Computed values

When trigonal Mo$_{3}$VSe$_{3}$Te$_{5}$ (No. 156) is calculated with HSE06, the density of states within about 0.4 eV of the Fermi level is 0.103 states/eV per atom, the spin polarisation near the Fermi level is 19.12 % and the largest spin moment on one atom is 1.574 μB.

When cementite (Fe3C) (Pnma) is calculated with BLYP, the volume is 9.9 Å³/atom. In experiments on it, the volume is 9.68 Å³/atom (220 K, diffraction).

When Ba2Zn4GeSi3 (P-4m2) is calculated with r2SCAN, the permittivity at 633 nm (ε1) is 12 and the permittivity at 633 nm (ε2) is 17.

We ran r2SCAN0 on orthorhombic As$_{2}$O$_{5}$ and found that its volume is 11.9 Å³/atom. Experiment gives it a volume of 12.07 Å³/atom (diffraction).

We ran r2SCAN on tetragonal La$_{4}$Mn$_{3}$RuSi$_{4}$ (No. 115) and found that its volume is 21.8 Å³/atom.

We ran r2SCAN+U shifted to the HSE06 gap on orthorhombic La$_{3}$MoO$_{7}$ (No. 19) and found that its refractive index at 589 nm (along a) is 2.30, its refractive index at 589 nm (along b) is 2.31 and its refractive index at 589 nm (along c) is 2.41.

We ran r2SCAN on orthorhombic Pd$_{3}$Pt$_{2}$Zn (No. 65) and found that its unscreened plasma energy of free electrons is 5.51 eV, its least unscreened plasma energy over polarisations is 4.77 eV, its plasmonic quality −ε1/ε2 at 633 nm is 0.88, its sunlight absorbed by an opaque piece is 26 %, its daylight through a 10 nm film is 22 % and its width of hyperbolic range is 0.00 eV.

When trigonal Sr$_{3}$NiIr$_{2}$O$_{9}$ (No. 164) is calculated with r2SCAN+U, the energy of formation is -1.96 eV/atom.